First-principles data

| Crystal | Symmetry | System | Theory | Remark | Result | expt. |
|---|---|---|---|---|---|---|
| ZrCu2TeSeS | #12 | - | DFT (r2SCAN) | may be too low, without LO-TO splitting | maximum phonon frequency 377 cm⁻¹ | - |
| In3Ti5 | #193 | - | DFT-PBEsol | - | density of states within about 0.4 eV of the Fermi energy 1.189 states/eV per atom | - |
| Zn6Co6Zr | #71 | - | DFT (r2SCAN) | - | Vzz at the Zr nucleus 3.25 ×10²¹ V/m²; EFG asymmetry (Zr) 0.87; size of the Zr NMR quadrupolar coupling CQ 13.8 MHz; maximum zirconium nuclear quadrupole resonance (NQR) frequency 3.73 MHz | - |
| Zn2La3Ge2 | #71 | - | DFT (r2SCAN) | metallic, and in good metals electrons carry most of the heat | bulk-to-shear modulus ratio 1.58; vl 4.31 km/s; transverse sound velocity 2.52 km/s; Debye sound velocity vD 2.80 km/s; Debye temperature (ΘD) 283 K; minimal lattice thermal conductivity (k_min) 0.60 W/m·K | - |
| (11-20)-oriented AlZnAsSe surface | #160 | outermost layer AlZnAsSe, subsurface AlZnAsSe | DFT (r2SCAN) | - | perpendicular relaxation of the outermost zinc atoms away from the slab's central plane -0.47 angstrom; perpendicular relaxation of the outermost aluminum atoms away from the slab's central plane -0.50 angstrom; perpendicular relaxation of the outermost arsenic atoms away from the slab's central plane 0.25 angstrom; perpendicular relaxation of the outermost selenium atoms away from the slab's central plane 0.11 angstrom | - |
| hexagonal LaBr3 | #176 | - | revPBE+D3 | - | lattice constant a 7.892 angstrom; length of lattice vector c 4.506 angstrom | a = 7.971, c = 4.522 Å |
| Hg4CdSe3STe | #20 | under biaxial strain of -2% in the (010) plane | PET-MAD-S 1.6 (machine-learned potential) | - | E(ε) − E(0) 2.746 meV/atom; direction-averaged in-plane stress σip (positive for tension) -0.733 GPa | - |
| SnGeSe4 | #7 | point defect Se_Sn (q = 0), 36-atom simulation cell, with respect to the elemental phases | DFT (LDA) | doubtful: it includes the strain energy of another functional's geometry | defect formation energy 2.22 eV | - |